Calculated properties

TlAl<sub>2</sub>AsO<sub>6</sub> in Cmcm by r2SCAN+rVV10 → volume 13.7 Å^3/atom
SrAuSb in P6<sub>3</sub>/mmc by DFT-PBEsol → volume 27.3 Å^3/atom; vs experimental value: volume 27.40 Å³/atom (diffraction)
PbFCl-type SrClF by HSE06+D3 → volume 19.2 Å^3/atom; vs experimental value: volume 19.74 Å³/atom (diffraction)
D022-TiGa<sub>3</sub> in I4/mmm, biaxially strained by +0.5% in the (001) plane by SevenNet-l3i5 (machine-learned potential) → volume 16.0 Å^3/atom; vs experimental value: unstrained TiGa3 (I4/mmm): volume 15.75 Å³/atom (diffraction)
Hf2Ge in I4/mcm, -0.75% biaxial strain in the (001) plane by DFT-r2SCAN → volume 19.0 Å^3/atom
La<sub>3</sub>Ag<sub>3</sub>Bi<sub>4</sub> in I-43d by DFT-PBE → volume 28.6 Å^3/atom
Ca<sub>3</sub>NSb in Pm-3m, uniaxial [001] strain of -0.8% by DFT-PBEsol → volume 22.0 Å^3/atom; vs experimental value: unstrained Ca3NSb (Pm-3m): volume 22.87 Å³/atom (diffraction)
Pb2Cu2Te3 in Pnma by r2SCAN+rVV10 → volume 29.1 Å^3/atom
ordered Ba<sub>0.5</sub>Ca<sub>0.5</sub>MnO<sub>3</sub> in P31c by DFT-r2SCAN → volume 12.0 Å^3/atom
Pt<sub>2</sub>Al<sub>3</sub> in P-3m1 by DFT (LDA) → volume 15.5 Å^3/atom
RhIrP in Pnma by DFT-r2SCAN → volume 13.6 Å^3/atom
YBr<sub>4</sub>O(ClO<sub>2</sub>) in P-1 by r2SCAN+rVV10 → volume 22.5 Å^3/atom
Ag in Fm-3m by LAK → volume 19.4 Å^3/atom; vs experimental value: volume 16.87 Å³/atom (diffraction)
Y2MgO2Br4 in P21/m by DFT-r2SCAN → volume 23.2 Å^3/atom
Li<sub>4</sub>Fe<sub>3</sub>MoO<sub>8</sub> in R-3m by r2SCAN+U → volume 9.4 Å^3/atom
HfWC in P3m1 by DFT (LDA) → volume 13.5 Å^3/atom
Ta<sub>3</sub>VO<sub>10</sub> in Pm, biaxially strained by +2.4% in the (001) plane by PET-OMat-S (machine-learned potential) → volume 14.2 Å^3/atom
Zr<sub>3</sub>Cu<sub>4</sub>Si<sub>2</sub> in P-62m by DFT-r2SCAN → volume 15.4 Å^3/atom; vs experimental value: volume 15.55 Å³/atom (diffraction)
ordered K<sub>0.5</sub>Na<sub>0.5</sub>MnO<sub>2</sub> in P2<sub>1</sub> by r2SCAN+U+rVV10 → volume 12.1 Å^3/atom
Hf<sub>2</sub>Fe<sub>3</sub>Co<sub>3</sub>B<sub>4</sub> in P6/mmm, spin-paired calculation by DFT-r2SCAN → volume 10.1 Å^3/atom
half-Heusler ScNiSb in F-43m, uniaxial [001] strain of +1.2% by PET-OMat-S+D3(BJ) (machine-learned potential) → volume 18.4 Å^3/atom
BN in Fmm2 by GFN1-xTB (tight binding) → volume 9.3 Å^3/atom; vs experimental value: BN (F-43m): volume 5.91 Å³/atom (diffraction)
CsAlO<sub>2</sub> in Fd-3m by DFT-r2SCAN → volume 16.8 Å^3/atom; vs experimental value: volume 16.60 Å³/atom (diffraction)
YbHgF<sub>4</sub> in I4<sub>1</sub>/amd by DFT-PBE → volume 15.3 Å^3/atom
CsZnCl<sub>3</sub> in Amm2 by r2SCAN+rVV10 → volume 27.8 Å^3/atom
KLiSe in P4/nmm, +0.8% uniaxial strain along [100] by PBE+D4 → volume 24.2 Å^3/atom; vs experimental value: unstrained KLiSe (P4/nmm): volume 24.62 Å³/atom (diffraction)
Hf<sub>2</sub>Ni in I4/mcm by DFT-PBEsol → volume 17.3 Å^3/atom; vs experimental value: volume 17.95 Å³/atom (diffraction)
GaBNP in P3m1 by DFT-PBE → volume 12.1 Å^3/atom
cubic AlAs by PW91 → volume 23.5 Å^3/atom; vs experimental value: volume 22.67 Å³/atom (diffraction)
Ca<sub>2</sub>Cu<sub>3</sub>Ga in Cm by DFT-r2SCAN → volume 18.8 Å^3/atom
Th<sub>3</sub>N<sub>2</sub>Te<sub>2</sub>F<sub>2</sub> in P-3m1 by DFT-r2SCAN → volume 22.8 Å^3/atom
β-LiAl in Fd-3m by DFT-PBE → volume 16.1 Å^3/atom